First-principles data

r²SCAN predicts that AuBa2GeIr (P4/nmm) has an interband contribution to ε2 at 0.5 eV of 49, an interband contribution to ε2 at 0.75 eV of 34, an interband contribution to ε2 at 1 eV of 20, an interband contribution to ε2 at 1.25 eV of 16, an interband contribution to ε2 at 1.5 eV of 13 and an interband contribution to ε2 at 2 eV of 10.
r²SCAN gives NiCu4Zn4 (I4/mmm) a free-carrier plasma frequency of 7.69 eV, an rms electron group velocity at EF of 9.06 ×10⁵ m/s, a bulk resistivity × electron mean free path of 7.85 ×10⁻¹⁶ Ω m², a lowest plasma frequency ωp of 7.59 eV, a max. plasma freq. of 7.89 eV and a resistivity–mean free path product along the best axis of 7.84 ×10⁻¹⁶ Ω m².
GLLB-SC gives In2S3 (R-3c) (strained +5.4% in shear between [11-20] and [1-100]) a calculated Eg of 1.53 eV. Experimentally, unstrained In2S3 (beta, tetragonal, I41/amd) has a band gap of 2.0 eV (single crystal, optical absorption).
r²SCAN predicts that NaVOF4·H2O (Pna2_1) has an enthalpy of formation of -2.42 eV per atom.
GGA-PBEsol predicts that Ru2VZn (P4/mmm) (at 16 GPa) has a mean density of states in a window of roughly ±0.2 eV centred on EF of 0.630 states/eV per atom and a mean Fermi velocity ⟨vF⟩ of 3.695 10⁵ m/s.
r²SCAN predicts that ErCo2Ge2 (I4/mmm) has an elastic stiffness C11 of 212 GPa, an elastic stiffness C12 of 64.5 GPa, an elastic stiffness C13 of 95.6 GPa, an elastic stiffness C33 of 221 GPa, an elastic stiffness C44 of 79.6 GPa and an elastic stiffness C66 of 79.1 GPa.
r²SCAN gives CuGaY (Pnma) a mean atomic volume of 18.8 Å³ per atom.
r²SCAN + spin-orbit coupling predicts that hole carriers in KO8V3 (P2_1/m) (remark: The holes are so heavy that they may hop rather than move in bands, which the calculation assumes) has a Seebeck coefficient (1e+18 cm⁻³ doping, 300 K) of 741 μV/K, a Seebeck coefficient (1e+19 cm⁻³ doping, 300 K) of 543 μV/K, a Seebeck coefficient (1e+20 cm⁻³ doping, 300 K) of 346 μV/K and a Seebeck coefficient (1e+21 cm⁻³ doping, 300 K) of 158 μV/K.
r²SCAN predicts that the (As_Cd + Cd_As) defect complex in AsCd (Pbca) (charge: 0) has an energy cost of swapping two nearby atoms of 2.25 eV.
r²SCAN predicts that MgMnB4 (P6/mmm) has a magnitude of e²qQ/h at the Mn site of 17.8 MHz, a maximum manganese nuclear quadrupole resonance (NQR) frequency of 5.33 MHz, an electric field gradient Vzz at B of 1.41 ×10²¹ V/m², a B quadrupolar asymmetry parameter ηQ of 0.00, a magnitude of e²qQ/h at the B site of 1.38 MHz and a maximum boron nuclear quadrupole resonance (NQR) frequency of 0.692 MHz.
r²SCAN gives BaMnS3 (C2/c) an electric field gradient Vzz at Ba of 8.55 ×10²¹ V/m², a Ba quadrupolar asymmetry parameter ηQ of 0.05, a magnitude of e²qQ/h at the Ba site of 48.8 MHz, a maximum barium nuclear quadrupole resonance (NQR) frequency of 24.4 MHz, an electric field gradient Vzz at Mn of -1.35 ×10²¹ V/m² and a Mn quadrupolar asymmetry parameter ηQ of 0.68.
r²SCAN predicts that CoLa3Sr (Cmmm) has a λ at the reflectance dip of 670 nm and a reflectance at the local minimum of the reflection spectrum of 55 %.
r²SCAN's bands fitted to HSE06's (with spin-orbit coupling) gives CuGaGeTe4 (I-4) a bandgap of the input band structure (HSE06 with SOC) of 0.65 eV.
r²SCAN gives LaPd8 (I4/mmm) an elastic stiffness C11 of 208 GPa, an elastic stiffness C12 of 99.6 GPa, an elastic stiffness C13 of 131 GPa, an elastic stiffness C33 of 171 GPa, an elastic stiffness C44 of 55.8 GPa and an elastic stiffness C66 of 15.1 GPa.
HSE gives B2InNiO6 (P-1) a calculated smallest direct band-gap energy Eg,dir of 2.10 eV.
r²SCAN predicts that Al2O5Zr (Pmmn) has a mass per unit volume of 4.38 g/cm^3, a ΔE vs. competing phases of 110 meV per atom and an E_coh per atom of 6.75 eV per atom.
LAK gives Mo5W2Zr (I4/mmm) (in the unit cell of TaW2Mo5) a calculated Eg of 0.00 eV.
r²SCAN with HSE06's shift predicts that amorphous hafnium zirconium yttrium oxide (Hf0.61Zr0.32Y0.07O1.965) (remark: a learned potential made the glass) has a calculated Tauc gap of 5.328 eV and a n(633 nm) of 2.114.
r²SCAN and r²SCAN+rVV10 gives Cd2P3SbSn2 (C2) a high-frequency dielectric constant ε∞ of 12.5, a lattice contribution to the permittivity ε_latt of 2.66, a real part of the refractive index of 3.53, a birefringence magnitude of 0.143, a sub-bandgap reflectance of 0.312 and an electronic part of the polarisability (αel) of 41.3 Å³ per formula unit.
r²SCAN+D3(BJ) gives C6H6N2O4S (Cc) (at 4.5 GPa) a mean atomic volume of 8.5 Å³ per atom. In experiments on C6H6N2O4S (Cc) at ambient pressure, the volume is 10.65 Å³/atom (291 K, diffraction).
r²SCAN predicts that RbGe3TaO9 (P-6c2) has a ΔE_hull of 7 meV per atom, an E_coh per atom of 5.49 eV per atom, a mass per unit volume of 4.73 g/cm^3 and an energy of formation including the spin-orbit interaction of -2.212 eV per atom.
GGA-PBEsol gives Nb3Rh2Ti (P4mm) (in the unit cell of Hf3TiRh2) (remark: without LO-TO splitting) a maximum zone-center phonon frequency (no LO-TO splitting) of 212 cm⁻¹.
r²SCAN gives 99Ru Mössbauer spectroscopy of O8RbRuS2 (C2/m) an isomer shift at Ru nuclei with respect to a metallic Ru absorber of -0.72 mm/s, a Ru Mössbauer quadrupole coupling constant e²qQ of -1.28 mm/s, an electric field gradient Vzz at Ru of -16.5 ×10²¹ V/m² and a Ru quadrupolar asymmetry parameter ηQ of 0.66.
r²SCAN+rVV10 with HSE06 band edges gives Sb on Se's site in BaSb2Se4 (P21/c) (site 4e at 0.4 0.08 0.4) (remark: further charges may be stable) an emission FWHM at room temperature for electron capture in charge state 0 of 0.31 eV.